We ran r²SCAN+rVV10 on monoclinic C5H9N3O [P21/c] and found that its V/N is 7.9 Å³ per atom. In the lab, C5H9N3O (P21/c) shows a volume of 8.61 Å³/atom (294 K, diffraction).
We ran HSE on orthorhombic Ba1 Hg1 Se2 [Pmc21] and found that its V/N is 31.8 Å³ per atom. Experimentally, Ba1 Hg1 Se2 (Pmc21) has a volume of 30.76 Å³/atom (153 K, diffraction).
When tetragonal Hf1 O4 Pb1 [I-4m2] is calculated with SevenNet-0 (machine-learned potential), the V/N is 15.4 Å³ per atom.
We ran GGA-PBEsol on IrPt3Si8 [Pm-3m] and found that its V/N is 15.7 Å³ per atom.
When C54 RuAl2 ((100) in-plane biaxial strain of +0.5%) is calculated with HSE, the V/N is 13.7 Å³ per atom.
We ran r²SCAN+U on tetragonal In1 Mg1 Mn1 O4 [P4122] and found that its V/N is 11.6 Å³ per atom.
When orthorhombic Cu1 Pt1 [Pmmn] is calculated with GGA-PBEsol, the V/N is 13.5 Å³ per atom.
We ran r²SCAN on EuB8O11(OH)4 [P21] and found that its V/N is 10.5 Å³ per atom.
When monoclinic La2 O6 S1 [C2/c] is calculated with r²SCAN, the V/N is 13.7 Å³ per atom.
When orthorhombic Pb3 S2 Se1 [Immm] is calculated with HSE, the V/N is 27.5 Å³ per atom.
When triclinic Ba1 Pt1 Te6 [P-1] is calculated with SevenNet-l3i5 (machine-learned potential), the V/N is 43.8 Å³ per atom.
We ran GGA-PBEsol on orthorhombic Cd1 Mg1 Te4 Zn2 [Amm2] and found that its V/N is 30.7 Å³ per atom.
We ran r²SCAN+rVV10 on orthorhombic At1 Cl1 Sn1 [Pnma] and found that its V/N is 33.0 Å³ per atom.
When orthorhombic Ca2 Cu1 O3 [Immm] is calculated with PBE+D3, the V/N is 12.4 Å³ per atom. When it is measured, the volume is 12.56 Å³/atom (diffraction).
When tetragonal In2 P1 Sb1 [P-4m2] (P = 3 GPa) is calculated with DFT-LDA, the V/N is 22.3 Å³ per atom.
We ran r²SCAN on V2CrCo3Ga2 [Pn-3m] and found that its V/N is 11.9 Å³ per atom.
We ran PET-MAD-S 1.6 (machine-learned potential) on kesterite CuAgZnSnS4 and found that its V/N is 21.4 Å³ per atom.
When hexagonal C1 Ge3 Mo5 [P63/mcm] is calculated with r²SCAN, the V/N is 14.0 Å³ per atom.
We ran r²SCAN on rhombohedral Ba3 Cd1 O6 Ru1 [R-3c] and found that its V/N is 16.1 Å³ per atom.
We ran r²SCAN on K2ZnCl2Br2 [I4/mmm] and found that its V/N is 28.3 Å³ per atom.
We ran GGA-PBEsol on irarsite (IrAsS) [P213] and found that its V/N is 16.0 Å³ per atom.
We ran HSE on monoclinic Al2 Ga1 Te3 [C2/m] and found that its V/N is 34.3 Å³ per atom.
We ran r²SCAN on orthorhombic Ag7 Cr8 Cu1 Hf8 S32 [Fmm2] and found that its V/N is 20.2 Å³ per atom.
When tetragonal Pt1 Rh1 Sc1 Sn1 [I-4m2] is calculated with r²SCAN, the V/N is 16.9 Å³ per atom.